Computed values

DFT (PBEsol) gives rhombohedral Pb<sub>3</sub>ZnS<sub>3</sub>Se (R3m) a V/N of 23.6 Å3/atom.

DFT (r2SCAN) predicts that tetragonal Ti<sub>4</sub>Ir<sub>3</sub> (I4/mmm) has a V/N of 15.1 Å3/atom.

PET-OMat-S (machine-learned potential) predicts that rhombohedral GaB<sub>4</sub>P<sub>5</sub> (R3m) has a V/N of 13.3 Å3/atom.

DFT (r2SCAN) predicts that HfZr3Nb8 (R3m) has a V/N of 20.1 Å3/atom.

DFT (r2SCAN) predicts that orthorhombic Cu<sub>2</sub>CdSiTeS<sub>3</sub> (Pmn2<sub>1</sub>) has a V/N of 21.2 Å3/atom.

hybrid DFT (HSE06) gives orthorhombic LiB<sub>6</sub>C (Amm2) a V/N of 7.5 Å3/atom.

DFT (LDA) gives cubic NiAl<sub>2</sub> (Fm-3m) a V/N of 14.5 Å3/atom.

DFT (LDA) gives rhombohedral Ga<sub>4</sub>AlBN<sub>6</sub> (R3) (under 8 GPa) a V/N of 9.7 Å3/atom.

DFT (r2SCAN) gives tetragonal ScTi<sub>2</sub>Ru<sub>3</sub> (P4/mmm) a V/N of 15.0 Å3/atom.

GAM predicts that tetragonal Cr<sub>2</sub>Ga (I4/mmm) has a V/N of 12.4 Å3/atom.

BLYP gives lead hexaferrite (PbFe<sub>12</sub>O<sub>19</sub>) a V/N of 11.2 Å3/atom. As measured, PbFe12O19 (P63/mmc) has a volume of 10.44 Å³/atom (diffraction).

hybrid DFT (HSE06) gives Mn2FeGa (F-43m) (-3% biaxial strain in the (001) plane) (remark: doubtful) a V/N of 15.7 Å3/atom.

DFT (PBEsol) predicts that trigonal Sc<sub>9</sub>Al<sub>3</sub>N<sub>2</sub> (P-3m1) (under 12 GPa) has a V/N of 16.2 Å3/atom.

DFT (r2SCAN) gives orthorhombic La<sub>3</sub>ScGe<sub>3</sub> (Pbam) a V/N of 27.1 Å3/atom.

DFT (r2SCAN) predicts that orthorhombic InPSTe<sub>2</sub> (Imm2) (under 0.5 GPa) has a V/N of 27.2 Å3/atom.

DFT (LDA) predicts that tetragonal In<sub>2</sub>PSb (P-4m2) (under 1.5 GPa) has a V/N of 22.7 Å3/atom.

DFT (PBEsol) gives tetragonal TiPdCu (I4mm) a V/N of 13.9 Å3/atom.

HSE03 gives hexagonal TiAg<sub>3</sub> (P6<sub>3</sub>/mmc) ((0001) plane strained biaxially by -2%) (remark: doubtful) a V/N of 17.3 Å3/atom.

DFT (r2SCAN) predicts that monoclinic Ag<sub>3</sub>Ru<sub>4</sub>Te<sub>8</sub>SeCl (Pm) has a V/N of 22.9 Å3/atom.

r2SCAN+rVV10 predicts that BaHgS2 (Pmc21) has a V/N of 27.8 Å3/atom. Experiment gives it a volume of 27.86 Å³/atom (296 K, diffraction).

GAM gives rhombohedral Sn<sub>5</sub>S<sub>2</sub>Se<sub>2</sub>Te (R3m) ((10-10) plane strained biaxially by -0.8%) a V/N of 32.8 Å3/atom.

DFT (PBEsol) gives trigonal AlB<sub>2</sub>P<sub>3</sub> (P3m1) a V/N of 14.2 Å3/atom.

DFT (r2SCAN) gives tetragonal NaCaP (P4/nmm) a V/N of 28.3 Å3/atom.

DFT (LDA) gives Mg3BN3 (P4/mmm) (-1% biaxial strain in the (001) plane) a V/N of 10.1 Å3/atom. Measurements on unstrained Mg3BN3 (P63/mmc) find a volume of 12.46 Å³/atom (diffraction).